Task: estimate the r2SCAN with spin–orbit coupling result for n-type conduction in beta-calcium pentafluoroaluminate.
Answer: S (300 K, doping 1e+18 cm⁻³) -422 μV K⁻¹, S (300 K, doping 1e+19 cm⁻³) -230 μV K⁻¹ and S (300 K, doping 1e+20 cm⁻³) -75 μV K⁻¹

Task: estimate the PET-OMat-S (machine-learned potential) result for CsYCl2Br2 (R3m).
Answer: lowest zone-center optical phonon frequency (negative if imaginary) 26.50 cm-1

Q: What does HSE06 give for AcOBr (P4/nmm)?
A: The calculated smallest direct gap is 5.46 eV, the calculated E_g (with SOC) is 5.24 eV and the calculated smallest same-k valence-to-conduction gap with SOC is 5.24 eV.

Task: estimate the AM05 result for Cu3NiTeSe3 (R3m).
Answer: volume per atom 20.1 A^3/atom

Task: estimate the r2SCAN result for niobium gallium carbide (R-3m).
Answer: plasma energy 4.90 eV, rms Fermi velocity ⟨v_F²⟩^(1/2) 5.44 ×10⁵ m/s, resistivity–mean free path product (ρλ) 12.2 ×10⁻¹⁶ Ω m², ω_p,min 4.83 eV, highest plasma frequency ω_p in any direction 4.93 eV and figure of merit ρλ along the optimal transport axis 12.0 ×10⁻¹⁶ Ω m²

Q: What does HSE06 give for Bi8Mo4O23(O2) (P1)?
A: The calculated E_g is 2.74 eV.

Task: estimate the r2SCAN result for Zn2Ga6Al (R3).
Answer: reflectance at 450 nm 86 %, reflectance at 550 nm 85 %, reflectance at 633 nm 86 % and reflectance at 650 nm 86 %

Task: estimate the r2SCAN result for MgCo (P4/nmm).
Answer: volume per atom 15.4 A^3/atom
Experiment gives MgCo (Fd-3m) a volume of 15.57 Å³/atom (diffraction).

Q: What does PBEsol give for Gd4Pd3PtBi4 (P-43m)?
A: The magnetic moment per atom is 2.33 μB per atom.

Q: What does HSE06 give for InAl3Ga2N6 (Cm)?
A: The calculated minimum direct band gap is 3.726 eV.

Task: estimate the r2SCAN result for NaYNiH6 (F-43m).
Answer: spectral position of the reflectivity minimum 590 nm and R at the reflectance dip 17 %

Task: estimate the r2SCAN+rVV10 result for Cd2Pb2Sb3P (C2) (remark: the crystal is unstable).
Answer: energy required to release solid cadmium -0.57 eV per Cd atom

Q: What does r2SCAN+rVV10 give for Fr3GaO3 (C2/m)?
A: The volume per atom is 24.5 A^3/atom.

Task: estimate the r2SCAN+U result for BaCrSi4O10 (P4/ncc).
Answer: electron effective mass 0.69 m₀

Q: What does r2SCAN give for SrAg2GeSe2S2 (C2)?
A: The bulk/shear modulus ratio is 2.71, the longitudinal wave velocity is 3.55 km/s, the v_t is 1.76 km/s, the Debye velocity is 1.98 km/s, the T_Debye is 204 K and the minimum lattice thermal conductivity is 0.47 W m-1 K-1.

Task: estimate the r2SCAN+D3(BJ) result for Au4S4IBr3 (P1).
Answer: volume per atom 25.9 A^3/atom